Formula & Space group & Case & Method & Result & experiment \\
\hline
ZrIrSi3 & I4mm & - & PET-OMAD-S (machine-learned potential) & lowest optical phonon at the zone centre (negative if imaginary) 58.99 cm⁻¹; mean linear thermal expansion coefficient at 300 K 15.44 10⁻⁶/K; mean Grüneisen parameter at 300 K 3.159; heat capacity at constant pressure at 300 K 114.50 J/(mol K); entropy at 298.15 K 152.40 J/(mol K) & - \\
LaMg$_{2}$ & Fd$\bar{3}$m & - & GGA-PBEsol & lowest optical phonon at the zone centre (negative if imaginary) 60.23 cm⁻¹; mean linear thermal expansion coefficient at 300 K 16.68 10⁻⁶/K; mean Grüneisen parameter at 300 K 1.287; heat capacity at constant pressure at 300 K 74.79 J/(mol K); entropy at 298.15 K 117.00 J/(mol K) & - \\
ZrNi2Al & Fm-3m & - & GGA-PBEsol & lowest optical phonon at the zone centre (negative if imaginary) 99.58 cm⁻¹; mean linear thermal expansion coefficient at 300 K 11.15 10⁻⁶/K; mean Grüneisen parameter at 300 K 1.954; heat capacity at constant pressure at 300 K 96.96 J/(mol K); entropy at 298.15 K 131.60 J/(mol K) & - \\
hcp Y & - & - & PET-OMAD-S (machine-learned potential) & lowest optical phonon at the zone centre (negative if imaginary) 94.01 cm⁻¹; mean linear thermal expansion coefficient at 300 K 6.592 10⁻⁶/K; mean Grüneisen parameter at 300 K 0.551; heat capacity at constant pressure at 300 K 24.54 J/(mol K); entropy at 298.15 K 44.93 J/(mol K) & linear thermal expansion coefficient = 10.6 10⁻⁶/K (polycrystal, 295 K, CRC Handbook value), Grüneisen parameter = 1 (295 K, from tabulated expansion), heat capacity = 26.5 J/(mol K) (293 K), standard entropy = 10.62 cal/(mol K) (SOL-A, 298 K) \\
w-BN & P6$_{3}$mc & at 16 GPa & PET-OMAD-S (machine-learned potential) & lowest optical phonon at the zone centre (negative if imaginary) 442.0 cm⁻¹; mean linear thermal expansion coefficient at 300 K 1.179 10⁻⁶/K; thermal expansion coefficient across the c axis at 300 K 1.012 10⁻⁶/K; thermal expansion coefficient along the c axis at 300 K 1.513 10⁻⁶/K; mean Grüneisen parameter at 300 K 0.652; heat capacity at constant pressure at 300 K 16.036 J/(mol K) & BN (wurtzite, P63mc) at ambient pressure: linear thermal expansion coefficient = 2.7 10⁻⁶/K (296 K), linear thermal expansion coefficient = 2.3 10⁻⁶/K (in the basal plane, 300 K), linear thermal expansion coefficient = 2.7 10⁻⁶/K (along c, 300 K), heat capacity = 16.63 J/(mol K) (298 K) \\
fluorite-type CuAl2 & Fm-3m & - & GGA-PBE & lowest optical phonon at the zone centre (negative if imaginary) 254.6 cm⁻¹; mean linear thermal expansion coefficient at 300 K 12.81 10⁻⁶/K; mean Grüneisen parameter at 300 K 1.581; heat capacity at constant pressure at 300 K 69.69 J/(mol K); entropy at 298.15 K 79.41 J/(mol K) & CuAl2 (I4/mcm): linear thermal expansion coefficient = 16.1 10⁻⁶/K, heat capacity = 73.56 J/(mol K) (290 to 373 K, mean over 17-100 C) \\
WAlB MAB phase & - & - & GGA-PBEsol & lowest optical phonon at the zone centre (negative if imaginary) 132.7 cm⁻¹; mean linear thermal expansion coefficient at 300 K 6.558 10⁻⁶/K; mean Grüneisen parameter at 300 K 1.675; heat capacity at constant pressure at 300 K 58.86 J/(mol K); entropy at 298.15 K 57.90 J/(mol K) & - \\
Au$_{2}$Bi & Fd$\bar{3}$m & at 4 GPa & GGA-PBEsol & lowest optical phonon at the zone centre (negative if imaginary) 17.23 cm⁻¹; mean linear thermal expansion coefficient at 300 K 13.34 10⁻⁶/K; mean Grüneisen parameter at 300 K 2.843; heat capacity at constant pressure at 300 K 76.74 J/(mol K); entropy at 298.15 K 160.23 J/(mol K) & - \\
Heusler ZrAu$_{2}$In & Fm$\bar{3}$m & - & PET-OMAD-S (machine-learned potential) & lowest optical phonon at the zone centre (negative if imaginary) 82.63 cm⁻¹; mean linear thermal expansion coefficient at 300 K 14.26 10⁻⁶/K; mean Grüneisen parameter at 300 K 2.570; heat capacity at constant pressure at 300 K 100.88 J/(mol K); entropy at 298.15 K 191.08 J/(mol K) & - \\
tetragonal CrB & I41/amd & - & PET-OMAD-S (machine-learned potential) & lowest optical phonon at the zone centre (negative if imaginary) 184.8 cm⁻¹; mean linear thermal expansion coefficient at 300 K 5.988 10⁻⁶/K; mean Grüneisen parameter at 300 K 1.438; heat capacity at constant pressure at 300 K 34.10 J/(mol K); entropy at 298.15 K 26.98 J/(mol K) & CrB (Cmcm): linear thermal expansion coefficient = 12.3 10⁻⁶/K (300 to 1300 K), heat capacity = 35.9 J/(mol K) (polycrystal, 298.16 K, drop calorimetry), standard entropy = 24.1 J/(mol K) (298 K) \\
wurtzite CdS & P6$_{3}$mc & - & PET-OMAD-S (machine-learned potential) & lowest optical phonon at the zone centre (negative if imaginary) 41.04 cm⁻¹; mean linear thermal expansion coefficient at 300 K 3.800 10⁻⁶/K; mean Grüneisen parameter at 300 K 0.441; heat capacity at constant pressure at 300 K 46.42 J/(mol K); entropy at 298.15 K 73.06 J/(mol K) & linear thermal expansion coefficient = 4.2 10⁻⁶/K (300 to 343 K), Grüneisen parameter = 0.61 (298 K), heat capacity = 47.6 J/(mol K) (300 K), standard entropy = 69 J/(mol K) (298 K) \\
C49 TiSi$_{2}$ & - & - & GGA-PBEsol & lowest optical phonon at the zone centre (negative if imaginary) 197.0 cm⁻¹; mean linear thermal expansion coefficient at 300 K 8.823 10⁻⁶/K; mean Grüneisen parameter at 300 K 1.435; heat capacity at constant pressure at 300 K 64.35 J/(mol K); entropy at 298.15 K 59.46 J/(mol K) & TiSi2 (C49, Cmcm): linear thermal expansion coefficient = 10.9 10⁻⁶/K (343 to 643 K, from film stress on Si and sapphire substrates, substrate curvature); TiSi2 (Fddd): heat capacity = 65.5 J/(mol K) (298.15 K); TiSi2 (orthorhombic, Fddd): standard entropy = 61.1 J/(mol K) (298 K) \\
LiRhAl$_{2}$ & Fm$\bar{3}$m & - & PET-OMAD-S (machine-learned potential) & lowest optical phonon at the zone centre (negative if imaginary) 209.9 cm⁻¹; mean linear thermal expansion coefficient at 300 K 12.38 10⁻⁶/K; mean Grüneisen parameter at 300 K 1.617; heat capacity at constant pressure at 300 K 87.36 J/(mol K); entropy at 298.15 K 94.44 J/(mol K) & - \\
Heusler NbNi$_{2}$Ga & - & - & GGA-PBEsol & lowest optical phonon at the zone centre (negative if imaginary) 127.6 cm⁻¹; mean linear thermal expansion coefficient at 300 K 13.39 10⁻⁶/K; mean Grüneisen parameter at 300 K 2.647; heat capacity at constant pressure at 300 K 99.68 J/(mol K); entropy at 298.15 K 148.92 J/(mol K) & - \\
2H-CuYO$_{2}$ & - & - & PET-OMAD-S (machine-learned potential) & lowest optical phonon at the zone centre (negative if imaginary) 59.26 cm⁻¹; mean linear thermal expansion coefficient at 300 K 2.343 10⁻⁶/K; thermal expansion coefficient across the c axis at 300 K -2.290 10⁻⁶/K; thermal expansion coefficient along the c axis at 300 K 11.61 10⁻⁶/K; mean Grüneisen parameter at 300 K 0.379; heat capacity at constant pressure at 300 K 81.28 J/(mol K) & - \\
LiCu$_{2}$Al & Fm$\bar{3}$m & - & GGA-PBEsol & lowest optical phonon at the zone centre (negative if imaginary) 138.9 cm⁻¹; mean linear thermal expansion coefficient at 300 K 17.12 10⁻⁶/K; mean Grüneisen parameter at 300 K 1.752; heat capacity at constant pressure at 300 K 90.32 J/(mol K); entropy at 298.15 K 110.12 J/(mol K) & - \\